When Ba2ScCl7 (P2_1) is calculated with r2SCAN+rVV10, the elastic stiffness C44 is 13.5 GPa, the elastic stiffness C55 is 6.8 GPa, the elastic stiffness C66 is 9.1 GPa, the elastic stiffness C15 is 4.2 GPa, the elastic stiffness C25 is 0.9 GPa and the elastic stiffness C35 is 2.3 GPa.
When CrB-type ScSi (Cmcm) is calculated with r2SCAN, the elastic stiffness C44 is 51.6 GPa, the elastic stiffness C55 is 117 GPa and the elastic stiffness C66 is 65.9 GPa.
When YIn3Se6 (P21/m) is calculated with r2SCAN+rVV10, the elastic stiffness C46 is 2.6 GPa.
We ran r2SCAN on Pr2Zn3Ge6 (Cmcm) and found that its elastic stiffness C11 is 150 GPa, its elastic stiffness C12 is 45.8 GPa, its elastic stiffness C13 is 43.3 GPa, its elastic stiffness C22 is 150 GPa, its elastic stiffness C23 is 47.0 GPa and its elastic stiffness C33 is 152 GPa.
We ran r2SCAN on RhSnF6 (P-1) and found that its elastic stiffness C24 is -12.7 GPa, its elastic stiffness C25 is 9.1 GPa, its elastic stiffness C26 is -3.0 GPa, its elastic stiffness C34 is 10.0 GPa, its elastic stiffness C35 is -6.7 GPa and its elastic stiffness C36 is -4.1 GPa.
We ran r2SCAN on TiNiZnAl (F-43m) and found that its elastic stiffness C11 is 188 GPa, its elastic stiffness C12 is 131 GPa and its elastic stiffness C44 is 102 GPa.
When Sc3RhAl2 (P4/mmm) is calculated with r2SCAN, the elastic stiffness C11 is 123 GPa, the elastic stiffness C12 is 96.4 GPa, the elastic stiffness C13 is 80.1 GPa, the elastic stiffness C33 is 121 GPa, the elastic stiffness C44 is 70.7 GPa and the elastic stiffness C66 is 84.5 GPa.
Experimentally, AgI (P63mc) has a C11 of 29.3 GPa (295 K), a C12 of 21.3 GPa (β, single crystal, 298 K, constant electric field), a C13 of 19.6 GPa (wurtzite, 298 K), a C33 of 35.4 GPa (β, single crystal, 298 K, constant electric field) and a C44 of 3.7 GPa (wurtzite, 298 K). When iodargyrite (AgI) is calculated with r2SCAN+rVV10, the elastic stiffness C11 is 37.1 GPa, the elastic stiffness C12 is 30.0 GPa, the elastic stiffness C13 is 28.0 GPa, the elastic stiffness C33 is 42.8 GPa and the elastic stiffness C44 is 3.4 GPa.
We ran r2SCAN+U on Co7(TeO3)4Br6 (C2/c) and found that its elastic stiffness C11 is 56.7 GPa, its elastic stiffness C12 is 22.2 GPa, its elastic stiffness C13 is 21.0 GPa, its elastic stiffness C22 is 74.1 GPa, its elastic stiffness C23 is 24.6 GPa and its elastic stiffness C33 is 51.1 GPa.
We ran r2SCAN on Ca2Ga2O5 (Ima2) and found that its elastic stiffness C44 is 59.2 GPa, its elastic stiffness C55 is 72.2 GPa and its elastic stiffness C66 is 81.9 GPa.
We ran r2SCAN on La2MgIr4Sn3 (P-4m2) and found that its elastic stiffness C11 is 163 GPa, its elastic stiffness C12 is 104 GPa, its elastic stiffness C13 is 110 GPa, its elastic stiffness C33 is 180 GPa and its elastic stiffness C66 is 37.3 GPa.
When MnPF (P-1) is calculated with r2SCAN, the elastic stiffness C44 is 18.8 GPa, the elastic stiffness C55 is 45.2 GPa, the elastic stiffness C66 is 24.9 GPa, the elastic stiffness C14 is -12.2 GPa, the elastic stiffness C15 is -9.9 GPa and the elastic stiffness C16 is -2.6 GPa.